According to r²SCAN, Ag<sub>4</sub>Zn<sub>4</sub>Ge [No. 139] has an E<sub>form</sub> of 0.07 eV/atom.

Experiment gives RuHf (Pm-3m) a formation enthalpy of -0.9514 eV/atom (calorimetry). At the r²SCAN-L level, CsCl-type RuHf shows an E<sub>form</sub> of -0.81 eV/atom.

According to r²SCAN+U, VLiSi<sub>2</sub>O<sub>6</sub> [No. 15] has an E<sub>form</sub> of -2.90 eV/atom.

At the r²SCAN-L level, Ir<sub>10</sub>TiTa [No. 47] (1/1 superlattice) (remark: doubtful: it includes the strain energy of another functional's geometry) shows an E<sub>form</sub> of -0.44 eV/atom.

At the r²SCAN level, La3Co3Cu [Cmcm] shows an E<sub>form</sub> of -0.01 eV/atom.

According to r²SCAN, VRh<sub>2</sub>O<sub>6</sub> [No. 136] has an E<sub>form</sub> of -1.53 eV/atom.

At the r²SCAN level, LaScB<sub>2</sub>O<sub>6</sub> [No. 148] shows an E<sub>form</sub> of -3.30 eV/atom.

At the r²SCAN level, Ga<sub>6</sub>Ni<sub>6</sub>Li [No. 71] shows an E<sub>form</sub> of -0.40 eV/atom.